DFT results

We ran r2SCAN+U on Cu$_4$O$_9$P$_2$ [P$\bar{1}$, #2] and found that its average volume per atom is 11.3 Å³ per atom. When it is measured, the volume is 11.25 Å³/atom (diffraction).
We ran r2SCAN+rVV10 on C$_8$H$_5$CoKO$_5$ [C2/c, #15] and found that its magnetic moment per atom is 0.00 μ_B/atom.
We ran DFT (r2SCAN) on a-ZrO$_2$ covered by crystalline TiZrN$_2$, with 4.5 interfacial O atoms per nm² (remark: a learned potential made the glass; this method failed its lab check) and found that its effective metal work function is 4.479 eV.
We ran DFT (r2SCAN) on the Pd-Pt-Bi compound Pd$_3$PtBi$_4$ [Cm, #8] and found that its R at λ = 450 nm is 61 %, its R at λ = 550 nm is 64 %, its R at λ = 633 nm is 65 % and its R at λ = 650 nm is 64 %.
When the manganese platinum bismuth antimonide Mn$_4$Pt$_4$BiSb$_3$ [P$\bar{4}$3m, #215] is calculated with DFT (r2SCAN), the ΔH$_f$ is -0.56 eV/atom.
When amorphous Al$_{0.73}$Si$_{0.14}$Y$_{0.13}$O$_{1.57}$ is calculated with r2SCAN with HSE06's shift (remark: a learned potential made the glass), the calculated E$_{Tauc}$ is 6.031 eV and the n(633 nm) is 1.700.
We ran r2SCAN+rVV10 on Cc Cu2SnS3(010) on R-3c LaAlO3(10-14) and found that its ideal work of separation is 1.35 J/m2, its minimum interfacial distance is 2.13 angstrom and its interfacial dipole energy is 1.14 eV.
When the zirconium tin carbide Zr$_5$Sn$_3$C [P6$_3$/mcm, #193] is calculated with DFT (PBEsol), the magnetic moment per atom is 0.00 μ_B/atom.
We ran hybrid DFT (HSE06) on the rubidium zinc sulfide Rb$_2$Zn$_3$S$_4$ [Ibam, #72] and found that its calculated minimum direct band gap is 3.83 eV and its calculated E$_g$ (with SOC) is 3.81 eV.
We ran DFT (r2SCAN) on a (02$\bar{2}$1)-oriented surface of Na$_7$O$_4$H [R3m, #160] (remark: may be polar) and found that its surface energy per unit area is 0.42 J/m2.
When RbZnAuTe2 [Cmme] (-2.4% biaxial strain in the (010) plane) is calculated with CHGNet 0.3.0 (machine-learned potential), the strain energy E$_s$ is 1.665 meV per atom and the half-trace of the in-plane stress tensor (compression negative) is -0.310 GPa.
When a (10$\bar{1}$)-oriented surface of α-strontium metasilicate [C2/c, #15] is calculated with r2SCAN+rVV10, the surface energy per unit area is 0.86 J/m2.
We ran DFT (r2SCAN) on PdLi$_2$TeO$_6$ [R3, #146] and found that its mean Li Bader volume is 3.2 Å³, its mean Pd Bader volume is 10.9 Å³, its mean Te Bader volume is 8.7 Å³ and its mean O Bader volume is 13.7 Å³.
When the rubidium indium bismuth hydride RbInBiH [R3m, #160] is calculated with r2SCAN+rVV10, the effective mass of electrons in the (001) plane is 0.025 m₀ and the m$_e$* along c is 0.33 m₀.
We ran r2SCAN with spin–orbit coupling on the potassium cerium manganese selenide K$_2$Ce$_2$MnSe$_6$ [C2/m, #12] and found that its m$_{orb}$(Ce) for M ∥ b is -0.083 μ_B.
When ScNbSi2O8 [I-4m2] is calculated with DFT (r2SCAN), the linear pressure coefficient of E$_g$ is 21.3 meV/GPa, the calculated dE_g/d ln V is -4.86 eV, the calculated dE_g^dir/d ln V is -5.67 eV and the bulk modulus of elasticity is 228 GPa.
When the potassium lanthanum silver sulfide KLa$_2$AgS$_4$ [Cmcm, #63] is calculated with r2SCAN+rVV10, the electron density-of-states effective mass is 1.4 m₀, the conduction band effective density of states N$_c$ at 300 K is 4.3e+19 per cm³, the energy of the next conduction band above the lowest one is 0.00 eV, the m$_h$* is 1.1 m₀, the density-of-states mass m$_d$* for holes is 1.9 m₀ and the effective density of states in the valence band at 300 K is 6.5e+19 per cm³.
We ran r2SCAN+rVV10 on rhombohedral Al$_2$O$_3$(0001) on top of rhombohedral MoS$_2$(0001) and found that its ideal work of separation is 0.43 J/m2, its minimum interfacial distance is 2.78 angstrom and its interfacial dipole energy is 0.66 eV.
We ran mBEEF on In2MnHfTiS6 [C2] and found that its effective mass of electrons is 0.94 m₀.
When Ca2CoNb2O8 [C2/c] is calculated with r2SCAN+U, the Co magnetic moment is 2.63 μ_B.
When Ba3In2F12 [P4/mbm] is calculated with DFT (r2SCAN), the ΔH$_f$ is -3.60 eV/atom.
We ran r2SCAN with HSE06 band edges on an O-site vacancy in YP$_5$O$_{14}$ (yttrium ultraphosphate) [C2/c, #15] (site 8f at 0.08 0.07 0.09, in the growth that favours it most) (remark: further charges may be stable) and found that its E$_{form}$ at the VBM (q = +1) is -1.41 eV.
We ran r2SCAN shifted to the HSE06 gap on the rubidium barium plutonium oxide Rb$_2$BaPu$_2$O$_7$ [I4/mmm, #139] and found that its refractive index perpendicular to the c axis at 589 nm is 2.08 and its c-axis refractive index at 589 nm is 2.14.
We ran r2SCAN0 on InSb (indium monoantimonide) and found that its G (polycrystalline average) is 26.0 GPa, its aggregate Young's modulus is 66.4 GPa, its polycrystalline Poisson's ratio ν is 0.277, its stiffness matrix element C11 is 73.2 GPa, its stiffness matrix element C12 is 37.7 GPa and its stiffness matrix element C13 is 37.7 GPa. In experiments on it, the shear modulus is 24.2 GPa (zincblende, isotropic polycrystal average), the Young's modulus is 61.9 GPa (zincblende, isotropic polycrystal average), the Poisson's ratio is 0.298 (isotropic average of measured elastic constants), the C11 is 67.2 GPa (zincblende, 298 K) and the C12 is 37.35 GPa (zincblende, 298 K).
We ran r2SCAN+U shifted to the HSE06 gap on CoK$_2$Cl$_2$F$_2$ [C2/m, #12] and found that its energy at which direct absorption first reaches 1 per micrometre is 5.89 eV, its calculated onset–gap separation (E$_{onset}$ − E$_{gap}$) is 1.11 eV, its energy at which direct absorption first reaches 10 per micrometre is 6.64 eV, its α$_{direct}$ at λ = 589 nm is 0.00 per μm and its ideal solar cell efficiency for a 0.5 μm thick absorber with direct absorption only is 0.0 %.
When La on Ba's site in Ba4SrO5 [I4/m] is calculated with DD-RSH-CAM, the transition level ε(1+/0) measured from the VBM is 4.80 eV and the donor ionization energy (1+/0) is 0.00 eV.
When K$_2$WO$_4$ (potassium orthotungstate) [C2/m, #12] is calculated with DFT (r2SCAN), the ΔH$_f$ is -2.37 eV/atom. Experiment gives K2WO4 (C2/m) a formation enthalpy of -1510.3 kJ/mol, or -2.2362 eV/atom.
We ran DFT (r2SCAN) on the Y-Rh-Pt compound Y$_2$RhPt [Amm2, #38] and found that its average volume per atom is 21.6 Å³ per atom.
We ran hybrid DFT (HSE06) on the lanthanum zinc oxide La$_2$ZnO$_4$ [Pnma, #62] and found that its calculated minimum direct band gap is 4.39 eV and its calculated E$_g$ (with SOC) is 4.35 eV.
When the lithium mercury platinum oxide Li$_3$Hg$_2$PtO$_6$ [C2/m, #12] is calculated with hybrid DFT (HSE06), the maximum magnitude of the atomic-sphere moment μ(Pt) is 0.30 μ_B and the maximum magnitude of the atomic-sphere moment μ(O) is 0.10 μ_B.
We ran hybrid DFT (HSE06) on InAgSeTe [R3m, #160] (+1.2% biaxial strain in the (0001) plane) and found that its density of electronic states g(E) within roughly 0.2 eV on either side of the Fermi level is 0.170 states/eV per atom.
When Sn vacancy in Cu2CdSnSe2S2 [Fmm2] (in the growth that favours it most) is calculated with r2SCAN with HSE06 band edges, the formation energy ΔE$_f$ with the Fermi level at the center of the bandgap is 3.12 eV.